## TlInPaCl6 in P-31c, #163
r²SCAN+rVV10 results
principal component of the electric field gradient at the thallium site: 6.12 ×10²¹ V/m²
Tl quadrupolar asymmetry parameter ηQ: 0.00
principal component of the electric field gradient at the indium site: 2.04 ×10²¹ V/m²
In quadrupolar asymmetry parameter ηQ: 0.00
magnitude of e²qQ/h at the In site: 38.0 MHz
highest In NQR frequency: 6.34 MHz

## RaYAuSe3 in Cmcm, #63
r²SCAN+rVV10 results
⟨V_Bader⟩(Ra): 30.0 Å^3
⟨V_Bader⟩(Y): 15.1 Å^3
⟨V_Bader⟩(Au): 23.7 Å^3
⟨V_Bader⟩(Se): 31.7 Å^3

## BaAg2ZnF8 in P-1, #2
r2SCAN meta-GGA results
energy above hull (E_hull): 62 meV/atom
atomisation energy per atom: 3.67 eV atom⁻¹
theoretical density: 5.18 g/cc

## CsAuSe in Cmcm, #63
r²SCAN+rVV10 results
principal component of the electric field gradient at the cesium site: -10.2 ×10²¹ V/m²
Cs quadrupolar asymmetry parameter ηQ: 0.68
magnitude of e²qQ/h at the Cs site: 0.844 MHz
highest Cs NQR frequency: 0.172 MHz
principal component of the electric field gradient at the selenium site: -26.9 ×10²¹ V/m²
Se quadrupolar asymmetry parameter ηQ: 0.12

## Pt3Bi2Se2 in C2/m
r2SCAN meta-GGA results
theoretical density: 11.92 g/cc
energy relative to competing phases: 26 meV/atom
atomisation energy per atom: 4.14 eV atom⁻¹
total DOS at the Fermi energy: 0.27 per eV per atom

## Mg3IO6 in R-3
r²SCAN shifted to the HSE06 gap results
calculated absorption onset relative to the band gap: 0.40 eV
optical absorption edge at 10 μm⁻¹ (direct transitions only): 2.80 eV
direct-transition absorption coefficient α(589 nm): 0.00 per μm
limiting efficiency of a 0.5-micrometre-thick solar cell based on the direct absorption spectrum: 4.2 %

## Fe3CoPdIr in P3m1, #156
PBEsol+DMFT results
largest lasting magnetic moment of any d shell in the paramagnetic regime: 2.417 μB
largest equal-time local magnetic moment of any d shell: 2.697 μB

## Ba2PdGa5 in Cmcm
r2SCAN meta-GGA results
unscreened free-electron (Drude) plasma energy: 2.86 eV
lowest bare plasma energy over all polarisations: 1.73 eV
lowest plasmon excitation energy: 11.33 eV
−Re(ε)/Im(ε) at a wavelength of 633 nm: 0.05
percentage of solar radiation absorbed by an opaque slab: 40 %
T_vis of a 10 nm film: 24 %

## CaAsSe3 in P1, #1, Cl atom occupying a Se lattice site (site 4 of 6), 1 in 18
GGA-PBEsol results
remark: doubtful: the cell, or its vacuum, may be too small for this result
substitution energy E_sub: -0.69 eV

## LaGa2 in P6/mmm, #191, -2% uniaxial strain along [1-100]
DFT-LDA results
volume per atom: 22.3 Å^3/atom
experiment: unstrained LaGa2 (P6/mmm): volume = 23.79 Å³/atom (diffraction)

## ordered Ga0.5Al0.5Se0.5S0.5 in P3m1, #156
PET-OMAD-S+D3(BJ) (machine-learned potential) results
lowest optical-branch frequency at the BZ center (negative for an imaginary mode): 52.28 cm-1

## alpha-Hf(HPO4)2·H2O, Cl atom occupying an O lattice site, site 4e at 0.27 0.72 0.77
HSE06 hybrid DFT results
(−/+) CTL above the VBM: 4.45 eV
(−/+) CTL below the CBM: 3.22 eV

## ordered BeSe0.25Te0.75 in P-4m2, #115, P atom occupying a Se lattice site, 1 in 8
SevenNet-0 (machine-learned potential) results
substitution energy E_sub: 1.11 eV

## SrCa5Te6 in C2/m, at 600 K
r²SCAN+rVV10 results
phonon frequency below which 50% of the heat is carried: 44 cm-1
phonon frequency below which 90% of the heat is carried: 84 cm-1

## CaAg in Cmcm, #63, neutral vacancy on the Ca sublattice, Ca-rich
r2SCAN meta-GGA results
formation energy of the unrelaxed defect: 2.05 eV
net magnetic moment change Δμ: 0.0 μB

## Co4Al13 in Pnnm, #58, Hg atom occupying an Al lattice site (site 8 of 15), 1 in 78
HSE06 hybrid DFT results
DOS within ~0.4 eV of EF: 0.228 states/eV per atom